First-principles data

r2SCAN+rVV10 predicts that Hf2VSe4Te2 (space group P3m1) (remark: without LO-TO splitting) has an ω_max(Γ) of 249 cm⁻¹.
PET-OMat-S (machine-learned potential) gives Pb2SnZnSe4 (space group Pm) (remark: without LO-TO splitting) an ω_max(Γ) of 190 cm⁻¹.
r2SCAN+D3(BJ) predicts that CsCuC2 (space group P4_2/mmc) (under uniaxial strain of +1.5% in the [110] direction) (remark: without LO-TO splitting) has an ω_max(Γ) of 1988 cm⁻¹. In experiments on unstrained CsCuC2 (P42/mmc), the highest zone-centre phonon is 1945 cm⁻¹ (powder, Raman).
GGA-PBEsol gives ordered Cs0.5Rb0.5NaS (space group P4mm) (remark: without LO-TO splitting) an ω_max(Γ) of 228 cm⁻¹.
r2SCAN+D3(BJ) gives TiF (space group R-3m) (at 1.5 GPa) (remark: without LO-TO splitting) an ω_max(Γ) of 549 cm⁻¹.
GGA-PBEsol gives YNi2Ga (space group R-3m) (remark: without LO-TO splitting) an ω_max(Γ) of 265 cm⁻¹.
PET-OMat-S (machine-learned potential) predicts that ScTiIr2 (space group P4/mmm) (remark: without LO-TO splitting) has an ω_max(Γ) of 332 cm⁻¹.
rVV10 gives BiSbTe3 (space group P2/m) (remark: without LO-TO splitting) an ω_max(Γ) of 146 cm⁻¹. Experiment gives BiSbTe3 (alloy, R-3m) a highest zone-centre phonon of 155.5 cm⁻¹ (Raman).
r2SCAN+U gives CaV3O7 (space group Pnma) (remark: without LO-TO splitting) an ω_max(Γ) of 1068 cm⁻¹.
r2SCAN meta-GGA gives Cu2NiPt (space group P4/mmm) (remark: doubtful; without LO-TO splitting) an ω_max(Γ) of 247 cm⁻¹.
HSE06 hybrid DFT predicts that WRu2Cu (space group Fm-3m) (remark: without LO-TO splitting) has an ω_max(Γ) of 227 cm⁻¹.
r2SCAN meta-GGA gives SrAlON (space group Pca2_1) (remark: without LO-TO splitting) an ω_max(Γ) of 814 cm⁻¹.
r2SCAN meta-GGA gives Ba5ZrN4F2 (space group Amm2) (remark: has imaginary modes; without LO-TO splitting) an ω_max(Γ) of 637 cm⁻¹.
MACE-MPA-0 (machine-learned potential) predicts that TiGaB (space group P-6m2) (+1% biaxial strain parallel to (0001), zero out-of-plane strain) (remark: without LO-TO splitting) has an ω_max(Γ) of 600 cm⁻¹.
PET-OMat-S+D3(BJ) (machine-learned potential) predicts that Ga2Al2BAs5 (space group R3m) (+0.5% biaxial strain parallel to (10-10)) (remark: without LO-TO splitting) has an ω_max(Γ) of 631 cm⁻¹.
HSE03 gives fluorite-type PtSn2 (space group Fm-3m) (remark: without LO-TO splitting) an ω_max(Γ) of 144 cm⁻¹.
r2SCAN meta-GGA predicts that EuHCl (space group P4/nmm) (remark: without LO-TO splitting) has an ω_max(Γ) of 972 cm⁻¹.
SevenNet-l3i5 (machine-learned potential) predicts that NiRuCu3 (space group Imm2) (remark: without LO-TO splitting) has an ω_max(Γ) of 242 cm⁻¹.
r2SCAN meta-GGA gives RbLiSi2Te3 (space group R3c) (remark: without LO-TO splitting) an ω_max(Γ) of 338 cm⁻¹.
PET-MAD-S 1.6 (machine-learned potential) predicts that Ti2PtCuAl4 (space group Amm2) (remark: without LO-TO splitting) has an ω_max(Γ) of 426 cm⁻¹.
r2SCAN+rVV10 gives Ga4Sb3As (space group I-42m) (remark: without LO-TO splitting) an ω_max(Γ) of 247 cm⁻¹.
r2SCAN+rVV10 predicts that Ge2BiSbTe5 (space group R3m) (remark: without LO-TO splitting) has an ω_max(Γ) of 187 cm⁻¹.
r2SCAN meta-GGA gives ordered In0.6Ga0.4As0.2Sb0.8 (space group R3m) (remark: without LO-TO splitting) an ω_max(Γ) of 241 cm⁻¹.
GGA-PBEsol predicts that MgPb2Sn2S5 (space group Imm2) (remark: without LO-TO splitting) has an ω_max(Γ) of 259 cm⁻¹.
r2SCAN meta-GGA predicts that ordered Mg0.25Zn0.75O (space group Cm) (remark: without LO-TO splitting) has an ω_max(Γ) of 552 cm⁻¹.
r2SCAN meta-GGA predicts that Nb2Co2AlBi (space group I-42d) (remark: without LO-TO splitting) has an ω_max(Γ) of 357 cm⁻¹.
r2SCAN+rVV10 predicts that Ga3AsSe3 (space group Cm) (remark: without LO-TO splitting) has an ω_max(Γ) of 296 cm⁻¹.
SevenNet-l3i5 (machine-learned potential) gives Mg2ScNbO6 (space group Fm-3m) (remark: without LO-TO splitting) an ω_max(Γ) of 896 cm⁻¹.
r2SCAN+rVV10 gives BaTe3 (space group P-42_1m) (remark: without LO-TO splitting) an ω_max(Γ) of 166 cm⁻¹.
r2SCAN+rVV10 gives Rb6HgS4 (space group P6_3mc) (remark: without LO-TO splitting) an ω_max(Γ) of 250 cm⁻¹.
MEAM (force field) predicts that CoNi5 (space group P-62m) (remark: without LO-TO splitting) has an ω_max(Γ) of 306 cm⁻¹.
PET-OMat-S+D3(BJ) (machine-learned potential) gives ordered ScSBr0.5I0.5 (space group Pmm2) (remark: without LO-TO splitting) an ω_max(Γ) of 332 cm⁻¹.